DFT results

Crystal  Space group  Case  Method  Calculated band gap [eV]  experiment
ZrCu<sub>2</sub>Cl<sub>6</sub>  P-3  -  DD-RSH-CAM with spin-orbit coupling  4.47  -
Ca(OH)<sub>2</sub>·5H<sub>2</sub>O  P1  -  r2SCAN+D3  5.31  -
AlPdZr  P-62m  -  DFT (r2SCAN)  0.00  -
Mg2CdAs2  P3m1  -  DFT (r2SCAN)  0.87  -
Au<sub>3</sub>BaKSb<sub>2</sub>  R-3m  -  r2SCAN+rVV10  0.00  -
tetragonal LaN$_{2}$Sc  P4/nmm  -  hybrid DFT (HSE06)  0.69  -
zinc blende PdH  -  -  DFT-PBEsol  0.00  PdH (Fm-3m): band gap = 0 eV (a metal, no gap)
orthorhombic CaN$_{5}$OTa$_{3}$  Cmcm  -  DFT (r2SCAN)  1.18  -
fluorite-type LuH<sub>2</sub>  Fm-3m  at 8 GPa  DFT-PBEsol  0.00  LuH2 (Fm-3m) at ambient pressure: band gap = 0 eV (a metal, no gap)
SrBaBr<sub>4</sub>  Pmc2<sub>1</sub>  -  TASK  6.19  -
ZnNaAs  P4/nmm  -  DFT (r2SCAN)  0.94  -
InMgCl<sub>3</sub>  R-3c  -  r2SCAN+rVV10  3.74  -
BiSb<sub>3</sub>S<sub>6</sub>  -  2D form  LAK  1.35  -
Al3CrO6  P-1  -  r2SCAN+U  4.01  -
Rb<sub>2</sub>Ge<sub>2</sub>O<sub>5</sub>  R-3c  -  hybrid DFT (HSE06)  4.96  -